We ran DFT-PBEsol on C16 Zr2Rh and found that its mean atomic volume is 19.2 A^3/atom.
We ran DFT (r2SCAN) on MgBeAl2Si2N6 (P21) and found that its mean atomic volume is 10.0 A^3/atom.
When K4NiO4 (P42/nmc) is calculated with r2SCAN+U, the mean atomic volume is 17.6 A^3/atom.
When Ga3InP4 (Pm, no. 6) (at 6 GPa) is calculated with r2SCAN+D3(BJ)-ATM, the mean atomic volume is 20.0 A^3/atom.
We ran r2SCAN+rVV10 on SnSbTe (R-3m) and found that its mean atomic volume is 32.8 A^3/atom.
We ran PET-MAD-S 1.6 (machine-learned potential) on Ti3WHfC5 (R3m, no. 160) (at 6 GPa) and found that its mean atomic volume is 10.4 A^3/atom.
We ran r2SCAN+rVV10 on 2H-chromium disulfide and found that its mean atomic volume is 16.9 A^3/atom.
When AlNi2Ta (Fm-3m, no. 225) (+1% biaxial strain in the (001) plane) is calculated with DFT-PBEsol, the mean atomic volume is 13.0 A^3/atom.
When Zn4Ca2Ge3Si (P-4m2, no. 115) is calculated with DFT (r2SCAN), the mean atomic volume is 18.8 A^3/atom.
In the lab, C10H5BrCl2N2 (P21) shows a volume of 13.20 Å³/atom (110 K, diffraction). We ran r2SCAN+rVV10 on C10H5BrCl2N2 (P2_1, no. 4) and found that its mean atomic volume is 12.8 A^3/atom.
Measurements on VS (Pnma) find a volume of 14.11 Å³/atom (diffraction). We ran MS0 on MnP-type vanadium monosulfide and found that its mean atomic volume is 13.6 A^3/atom.
We ran BEEF-vdW on SnHf2As3 (P-4m2, no. 115) and found that its mean atomic volume is 20.5 A^3/atom.
Measurements on AgAlSe2 (I-42d) find a volume of 23.83 Å³/atom (diffraction). When silver aluminum selenide (AgAlSe2) (R3m, no. 160) is calculated with vdW-DF-cx, the mean atomic volume is 25.5 A^3/atom.
We ran DFT-PBEsol on Ac3LiNa2Sb3H3 (R32, no. 155) and found that its mean atomic volume is 21.9 A^3/atom.
We ran DFT (r2SCAN) on Ra3Nb2O18P4 (P-1, no. 2) and found that its mean atomic volume is 15.7 A^3/atom.
We ran DFT (r2SCAN) on Al3ScN4 (Amm2, no. 38) and found that its mean atomic volume is 11.4 A^3/atom.